Computed values

At the r2SCAN level, Os2GdCP (space group No. 63) shows a Gd rms displacement from equilibrium along a, ⟨u_a²⟩^(1/2), at 298 K of 0.066 angstrom, an rms displacement of Gd along the b axis at 298 K of 0.067 angstrom, a square root of the c-axis mean-square displacement (MSD) of Gd at 298 K of 0.066 angstrom, an Os rms displacement from equilibrium along a, ⟨u_a²⟩^(1/2), at 298 K of 0.071 angstrom, an rms displacement of Os along the b axis at 298 K of 0.056 angstrom and a square root of the c-axis mean-square displacement (MSD) of Os at 298 K of 0.072 angstrom.

At the r2SCAN+U level, MnF3 (space group No. 2) shows an onset of opposite-spin states below the top of the valence band of 2.60 eV and an E_CBM(opposite spin) − E_CBM of 2.76 eV.

At the r2SCAN level, TcTl2Cl2F4 (space group No. 12) shows a magnetic moment per atom of 0.0 μB/atom.

At the r2SCAN+rVV10 level, BiYO2I2 (space group No. 99) shows an E_exf of 17.1 meV Å⁻², an E_exf of 45 meV/atom and an electrostatic potential step across the monolayer of 0.39 eV.

At the PET-OMat-S (machine-learned potential) level, spinel Ga2ZnO4 shows a lowest optical-branch frequency at the BZ center (negative for an imaginary mode) of 123.1 cm-1.

According to r2SCAN+SOC, MnB2 (space group No. 71) has a magnetocrystalline anisotropy energy per unit volume of 0.26 MJ/m³, an anisotropy energy E_ani of 0.11 meV per magnetic atom and a total spin magnetisation (μ₀M_spin) of 0.19 T. When MnB2 (AlB2 type, P6/mmm) is measured, the saturation moment per atom is 0.0633 μB.

At the r2SCAN level, YLaO2 (space group No. 99) shows a magnetic moment per atom of 0.0 μB/atom.

According to r2SCAN+rVV10, NbSc2B6 (space group No. 191) has an electronic density of states near the Fermi level (within about 0.2 eV) of 0.170 states/eV per atom.

At the r2SCAN level, Zn10Ag2Sc (space group No. 69) shows a width of the photon-energy range with hyperbolic dispersion of 0.00 eV and an average interband ε₂ between 800 and 2500 nm of 49.

At the PET-OMat-S (machine-learned potential) level, CoPd2TiSi4 (space group No. 6) shows a bulk modulus K of 126 GPa.

At the r2SCAN level, InMgSr3 (space group No. 63) shows a bulk modulus K of 20 GPa.

At the r2SCAN level, the (010) surface of Cs2Al2Si3O10 (space group Fdd2) (ending in AlO over O, from the bulk band edges) shows a surface ionization energy of 7.2 eV.

At the r2SCAN level, CsC10 (space group No. 204) (at T = 600 K) shows a frequency below which phonons contribute 50% of κL in 100 nm grains of 42 cm-1 and a frequency below which phonons contribute 90% of κL in 100 nm grains of 76 cm-1.

At the r2SCAN level, NbSr2N3 (space group No. 15) (at T = 600 K) shows a 50% quantile of the κL-weighted phonon frequency distribution of 51 cm-1 and a 90% quantile of the κL-weighted phonon frequency distribution of 293 cm-1.

According to r2SCAN, AlNiCo2Fe2 (space group No. 164) has a volumetric mass density of 7.54 g/cc, an energy above the convex hull of competing phases of 74 meV/atom, a cohesive energy per atom of 4.80 eV atom⁻¹ and a DOS at EF of 0.79 per eV per atom.

According to PBEsol, a Hf substitutional on Ti in Ga2Cu4MnTi (space group No. 123) (1 out of 4) has an electronic density of states near the Fermi level (within about 0.4 eV) of 0.372 states/eV per atom, a spin polarisation in the vicinity of the Fermi level of 5.93 %, a net spin magnetic moment per cell of 14.89 μ_B and a largest on-site spin moment of 3.507 μ_B.

At the r2SCAN+rVV10 level, CrNa2CsS4 (space group No. 121) shows a Cr–S nearest-neighbor distance of 2.12 angstrom, a Na–S nearest-neighbor distance of 2.79 angstrom and a Cs–S nearest-neighbor distance of 3.50 angstrom.

At the r2SCAN+rVV10 shifted to the HSE06 gap level, C12H16Cl2N2O (space group No. 2) shows a long-wavelength refractive index of 1.75, a high-frequency dielectric constant of 3.06, a real refractive index (589 nm) of 1.80, a long-wavelength birefringence of 0.217, a birefringence at 589 nm of 0.238 and an Abbe number Vd of 21.

According to r2SCAN, ZnHg2MgS4 (space group No. 121) has an atomic volume of 23 Å³/atom.

At the r2SCAN level, TiBa2Si2O8 (space group No. 100) shows an oxygen 2p occupation number per atom of 5.1 and an occupied O 2p band centre relative to the VBM of -1.98 eV.

According to r2SCAN+rVV10, NpLaTl2Se4 (space group No. 10) has a b-axis electron effective mass of 0.57 mₑ, an electron effective mass at 10° from the a axis of 1.2 mₑ and an effective electron mass at 10° to the ab-plane normal of 2.5 mₑ.

According to r2SCAN+U, Ti4Cu3BaO12 (space group No. 204) has a maximum spin moment within an atomic sphere of 0.70 μ_B.

At the r2SCAN level, AgAc4LiO8 (space group No. 65) shows a formation enthalpy of -2.9 eV atom⁻¹.

According to r2SCAN, Ni9YSi3 (space group No. 12) has a shear modulus G of 84.7 GPa, a modulus of elasticity of 222 GPa, a ν of 0.31, a volumetric mass density of 7.61 g/cc, a bulk modulus of 195 GPa and a universal elastic anisotropy (AU) of 0.31.

According to HSE06, BiPO4 (space group P21/m) has a computed direct band gap of 5.58 eV, a computed Eg^SOC of 4.65 eV and a computed direct gap Eg,dir with spin-orbit coupling included of 4.76 eV. Experimentally, BiPO4 (P21/m) has an optical gap of 4.2 eV (from a Tauc plot for an indirect gap, at an unstated temperature, by diffuse reflectance, on a powder).

At the r2SCAN level, Ta3FeB7 (space group Cmcm) shows an electronic DOS at the Fermi energy of 0.22 per eV per atom.

At the r2SCAN level, TiCoNiGe (space group F-43m) shows a volumetric mass density of 7.97 g/cc.

According to r2SCAN, the a-Zr0.6Y0.4O1.8/GaN interface (remark: a learned potential made the glass) has a gate insulator density ρ_ins of 5.144 g/cc and an insulator ε∞ of 4.191.

According to r2SCAN, Ag2Sb (space group No. 12) has an unscreened Drude ħω_p of 5.92 eV, a smallest principal value of unscreened ħω_p of 4.42 eV, a lowest plasmon frequency of 11.31 eV, a Q_LSP (−ε′/ε″) at 633 nm of 0.44, a total solar absorptance of an opaque surface of 33 % and a daylight transmittance of a 10 nm film of 23 %.

At the r2SCAN+U level, Zn2MnO3 (space group Cc) shows a formation enthalpy of -1.8 eV atom⁻¹.

According to r2SCAN, Al2BeMgSi2N6 (space group No. 7) has a bulk modulus K of 203 GPa.

At the r2SCAN shifted to the HSE06 gap level, In2LiAsO6 (space group No. 146) shows a long-wavelength refractive index of 1.91, a high-frequency dielectric constant of 3.66, a real refractive index (589 nm) of 1.95, a long-wavelength birefringence of 0.035, a birefringence at 589 nm of 0.036 and an Abbe number Vd of 36.